DFT results

r2SCAN+rVV10 gives Ag(O2)2F (C2/m) a per-atom electron population of the occupied Ag(4d) states of 9.7, a silver 4d band centre (filled states only, valence band top at zero) of -2.00 eV, a per-atom electron population of the occupied O(2p) states of 3.8, an oxygen 2p band centre (filled states only, valence band top at zero) of -6.07 eV, a per-atom electron population of the occupied F(2p) states of 5.7 and a fluorine 2p band centre (filled states only, valence band top at zero) of -3.47 eV. r²SCAN gives tetragonal BaLa₄Al₅ (P4/mmm, no. 123) a V/N of 29.2 Å^3/atom. r2SCAN+rVV10 and r2SCAN gives PbMo2O5(SeO3)2 (P-1) a Fröhlich α (electrons) of 7.23, a Fröhlich polaron coupling constant for holes of 5.92 and an average longitudinal optical (LO) phonon energy of 46 meV. PBEsol predicts that cubic europium titanate (Pm3̄m, no. 221) (remark: in its own antiferromagnetic order) has a net magnetization of 0.00 μB per atom. Experiment gives EuTiO3 (perovskite, slightly tetragonal at low temperature, I4/mcm) a saturation moment per atom of 1.346 μB (powder, SQUID magnetometry). r²SCAN gives HfTi4Al (Cmmm) a DOS at E_F of 1.19 per eV per atom. r²SCAN gives Sr3Ca2 (R-3m) an energy of cohesion of 1.90 eV/atom and a density of 2.22 g cm⁻³. r²SCAN predicts that SrIn2As2O7 (R32) has a Kurtz–Perry effective second-harmonic generation coefficient d_KP of 1.90 pm/V, a maximum second-order NLO coefficient d for co-polarized fundamental and SH waves of 2.75 pm/V and a Miller δ of 0.199 pm/V. r2SCAN+rVV10 gives orthorhombic TlEuCl₃ (Cmcm, no. 63) a saturation magnetic polarisation J_s of 0.55 T.